Computed values

Crystal; Symmetry; Functional; Remark; Result; lab value
B2 NiSi; Pm-3m, no. 221; r2SCAN; -; "maximum phonon frequency 376 cm⁻¹; phonon band centre 208 cm⁻¹; first-moment Debye temperature 400 K; largest gap in the phonon spectrum 62 cm⁻¹; vibrational zero-point energy 38.7 meV atom⁻¹; constant-volume specific heat (Cv, 298 K) 0.522 J g⁻¹ K⁻¹"; NiSi (Pnma): Debye temperature 497 K (single crystal, calorimetric, T^3 term of the low-temperature specific heat)
Ga4CdP4S; R3m, no. 160; r2SCAN; -; "maximum phonon frequency 394 cm⁻¹; highest longitudinal-optic mode frequency at the Brillouin zone centre 390 cm⁻¹; phonon band centre 235 cm⁻¹; first-moment Debye temperature 450 K; largest gap in the phonon spectrum 25 cm⁻¹; vibrational zero-point energy 43.6 meV atom⁻¹"; -
Mn2BaAsP; I4mm, no. 107; r2SCAN; -; "maximum phonon frequency 308 cm⁻¹; highest longitudinal-optic mode frequency at the Brillouin zone centre 308 cm⁻¹; phonon band centre 165 cm⁻¹; first-moment Debye temperature 316 K; largest gap in the phonon spectrum 21 cm⁻¹; vibrational zero-point energy 30.6 meV atom⁻¹"; -
Sm2OS2; P21/c, no. 14; r2SCAN; -; "maximum phonon frequency 506 cm⁻¹; phonon band centre 220 cm⁻¹; first-moment Debye temperature 422 K; largest gap in the phonon spectrum 64 cm⁻¹; vibrational zero-point energy 41.0 meV atom⁻¹; constant-volume specific heat (Cv, 298 K) 0.293 J g⁻¹ K⁻¹"; -
BaCo(SeO3)2; Pnma; r2SCAN+U; -; "maximum phonon frequency 826 cm⁻¹; highest longitudinal-optic mode frequency at the Brillouin zone centre 826 cm⁻¹; phonon band centre 330 cm⁻¹; first-moment Debye temperature 633 K; largest gap in the phonon spectrum 152 cm⁻¹; vibrational zero-point energy 61.4 meV atom⁻¹"; -
V2ZnSrO7; P21/c, no. 14; r2SCAN; -; "maximum phonon frequency 994 cm⁻¹; highest longitudinal-optic mode frequency at the Brillouin zone centre 989 cm⁻¹; phonon band centre 376 cm⁻¹; first-moment Debye temperature 721 K; largest gap in the phonon spectrum 124 cm⁻¹; vibrational zero-point energy 69.9 meV atom⁻¹"; -
CrRbO3Cl; P21/c, no. 14; r2SCAN; -; "maximum phonon frequency 1045 cm⁻¹; highest longitudinal-optic mode frequency at the Brillouin zone centre 1045 cm⁻¹; phonon band centre 317 cm⁻¹; first-moment Debye temperature 608 K; largest gap in the phonon spectrum 492 cm⁻¹; vibrational zero-point energy 59.0 meV atom⁻¹"; -
IrRb2F6; P-3m1, no. 164; r2SCAN; -; "maximum phonon frequency 600 cm⁻¹; phonon band centre 224 cm⁻¹; first-moment Debye temperature 429 K; largest gap in the phonon spectrum 100 cm⁻¹; vibrational zero-point energy 41.6 meV atom⁻¹; constant-volume specific heat (Cv, 298 K) 0.413 J g⁻¹ K⁻¹"; -
AgGe2As3; Cc; r2SCAN; may be too low, without LO-TO splitting; maximum phonon frequency 279 cm⁻¹; -
stillwellite-type PrGeBO5; P31, no. 144; r2SCAN; -; "maximum phonon frequency 1118 cm⁻¹; highest longitudinal-optic mode frequency at the Brillouin zone centre 1110 cm⁻¹; phonon band centre 471 cm⁻¹; first-moment Debye temperature 903 K; largest gap in the phonon spectrum 15 cm⁻¹; vibrational zero-point energy 87.5 meV atom⁻¹"; -
In3AsS3; Cm, no. 8; r2SCAN+rVV10; -; "maximum phonon frequency 367 cm⁻¹; highest longitudinal-optic mode frequency at the Brillouin zone centre 366 cm⁻¹; phonon band centre 177 cm⁻¹; first-moment Debye temperature 340 K; largest gap in the phonon spectrum 36 cm⁻¹; vibrational zero-point energy 32.9 meV atom⁻¹"; -
AgSr3F7; Cmcm, no. 63; r2SCAN; -; "maximum phonon frequency 389 cm⁻¹; highest longitudinal-optic mode frequency at the Brillouin zone centre 389 cm⁻¹; phonon band centre 197 cm⁻¹; first-moment Debye temperature 378 K; largest gap in the phonon spectrum 0 cm⁻¹; vibrational zero-point energy 36.7 meV atom⁻¹"; -
ZnBeSi2P4; I-4, no. 82; r2SCAN; -; "maximum phonon frequency 575 cm⁻¹; highest longitudinal-optic mode frequency at the Brillouin zone centre 575 cm⁻¹; phonon band centre 332 cm⁻¹; first-moment Debye temperature 637 K; largest gap in the phonon spectrum 49 cm⁻¹; vibrational zero-point energy 61.8 meV atom⁻¹"; -
Ba2FeGe2O7; P-421m; r2SCAN+U; -; "maximum phonon frequency 843 cm⁻¹; highest longitudinal-optic mode frequency at the Brillouin zone centre 843 cm⁻¹; phonon band centre 327 cm⁻¹; first-moment Debye temperature 627 K; largest gap in the phonon spectrum 180 cm⁻¹; vibrational zero-point energy 60.8 meV atom⁻¹"; -
Mn2O3F; Amm2, no. 38; r2SCAN+U; -; "maximum phonon frequency 828 cm⁻¹; highest longitudinal-optic mode frequency at the Brillouin zone centre 811 cm⁻¹; phonon band centre 387 cm⁻¹; first-moment Debye temperature 742 K; largest gap in the phonon spectrum 13 cm⁻¹; vibrational zero-point energy 72.0 meV atom⁻¹"; -
rock-salt SnS; Fm-3m; r2SCAN; may be too low, without LO-TO splitting; maximum phonon frequency 243 cm⁻¹; -
YOF; Pbca; r2SCAN; -; "maximum phonon frequency 595 cm⁻¹; highest longitudinal-optic mode frequency at the Brillouin zone centre 595 cm⁻¹; phonon band centre 301 cm⁻¹; first-moment Debye temperature 577 K; largest gap in the phonon spectrum 0 cm⁻¹; vibrational zero-point energy 55.9 meV atom⁻¹"; -
BaGdAgS3; Cmcm; r2SCAN+rVV10; -; "maximum phonon frequency 296 cm⁻¹; phonon band centre 158 cm⁻¹; first-moment Debye temperature 302 K; largest gap in the phonon spectrum 14 cm⁻¹; vibrational zero-point energy 29.3 meV atom⁻¹; constant-volume specific heat (Cv, 298 K) 0.283 J g⁻¹ K⁻¹"; -
BaAlGeF; P4/nmm; r2SCAN; may be too low, without LO-TO splitting; maximum phonon frequency 335 cm⁻¹; -
ErO2H2Cl; P21/m, no. 11; r2SCAN+rVV10; -; "maximum phonon frequency 3717 cm⁻¹; highest longitudinal-optic mode frequency at the Brillouin zone centre 3717 cm⁻¹; phonon band centre 746 cm⁻¹; first-moment Debye temperature 1431 K; largest gap in the phonon spectrum 2800 cm⁻¹; vibrational zero-point energy 138.7 meV atom⁻¹"; -
InBi2YO6; P21/c, no. 14; r2SCAN; -; "maximum phonon frequency 601 cm⁻¹; highest longitudinal-optic mode frequency at the Brillouin zone centre 601 cm⁻¹; phonon band centre 269 cm⁻¹; first-moment Debye temperature 517 K; largest gap in the phonon spectrum 13 cm⁻¹; vibrational zero-point energy 50.1 meV atom⁻¹"; -
β-Si3N4; P63/m; r2SCAN; -; "maximum phonon frequency 1144 cm⁻¹; highest longitudinal-optic mode frequency at the Brillouin zone centre 1144 cm⁻¹; phonon band centre 625 cm⁻¹; first-moment Debye temperature 1199 K; largest gap in the phonon spectrum 120 cm⁻¹; vibrational zero-point energy 116.3 meV atom⁻¹"; Si3N4 (phase not stated): Debye temperature 1248 K
La3Ga3Al2SnO14; P321; r2SCAN; -; "maximum phonon frequency 840 cm⁻¹; highest longitudinal-optic mode frequency at the Brillouin zone centre 840 cm⁻¹; phonon band centre 370 cm⁻¹; first-moment Debye temperature 710 K; largest gap in the phonon spectrum 31 cm⁻¹; vibrational zero-point energy 68.9 meV atom⁻¹"; -
Rh3Er2Si; R-3m, no. 166; r2SCAN; -; "maximum phonon frequency 379 cm⁻¹; phonon band centre 152 cm⁻¹; first-moment Debye temperature 291 K; largest gap in the phonon spectrum 79 cm⁻¹; vibrational zero-point energy 28.2 meV atom⁻¹; constant-volume specific heat (Cv, 298 K) 0.211 J g⁻¹ K⁻¹"; -
Sn2BeMgP4; I-4, no. 82; r2SCAN; -; "maximum phonon frequency 532 cm⁻¹; highest longitudinal-optic mode frequency at the Brillouin zone centre 532 cm⁻¹; phonon band centre 265 cm⁻¹; first-moment Debye temperature 508 K; largest gap in the phonon spectrum 76 cm⁻¹; vibrational zero-point energy 49.2 meV atom⁻¹"; -
SnVO4; I41md; r2SCAN+U; -; "maximum phonon frequency 800 cm⁻¹; phonon band centre 387 cm⁻¹; first-moment Debye temperature 743 K; largest gap in the phonon spectrum 8 cm⁻¹; vibrational zero-point energy 72.1 meV atom⁻¹; constant-volume specific heat (Cv, 298 K) 0.473 J g⁻¹ K⁻¹"; -
WSc2O6; P321, no. 150; r2SCAN; -; "maximum phonon frequency 850 cm⁻¹; phonon band centre 381 cm⁻¹; first-moment Debye temperature 730 K; largest gap in the phonon spectrum 41 cm⁻¹; vibrational zero-point energy 70.8 meV atom⁻¹; constant-volume specific heat (Cv, 298 K) 0.452 J g⁻¹ K⁻¹"; -
pretulite (ScPO4); -; r2SCAN; -; "maximum phonon frequency 1203 cm⁻¹; highest longitudinal-optic mode frequency at the Brillouin zone centre 1203 cm⁻¹; phonon band centre 506 cm⁻¹; first-moment Debye temperature 970 K; largest gap in the phonon spectrum 295 cm⁻¹; vibrational zero-point energy 94.1 meV atom⁻¹"; -
ZrRb2As2S6; P-3, no. 147; r2SCAN+rVV10; -; "maximum phonon frequency 390 cm⁻¹; phonon band centre 178 cm⁻¹; first-moment Debye temperature 341 K; largest gap in the phonon spectrum 71 cm⁻¹; vibrational zero-point energy 33.0 meV atom⁻¹; constant-volume specific heat (Cv, 298 K) 0.419 J g⁻¹ K⁻¹"; -
TiOBr; Pmmn; r2SCAN+U+rVV10; -; "maximum phonon frequency 748 cm⁻¹; phonon band centre 267 cm⁻¹; first-moment Debye temperature 513 K; largest gap in the phonon spectrum 0 cm⁻¹; vibrational zero-point energy 49.7 meV atom⁻¹; constant-volume specific heat (Cv, 298 K) 0.441 J g⁻¹ K⁻¹"; -
InAlN2; Pna21; r2SCAN; -; "maximum phonon frequency 801 cm⁻¹; highest longitudinal-optic mode frequency at the Brillouin zone centre 801 cm⁻¹; phonon band centre 430 cm⁻¹; first-moment Debye temperature 825 K; largest gap in the phonon spectrum 72 cm⁻¹; vibrational zero-point energy 80.0 meV atom⁻¹"; -
CsPrS2O8; Pnna, no. 52; r2SCAN; -; "maximum phonon frequency 1211 cm⁻¹; highest longitudinal-optic mode frequency at the Brillouin zone centre 1211 cm⁻¹; phonon band centre 466 cm⁻¹; first-moment Debye temperature 894 K; largest gap in the phonon spectrum 326 cm⁻¹; vibrational zero-point energy 86.7 meV atom⁻¹"; -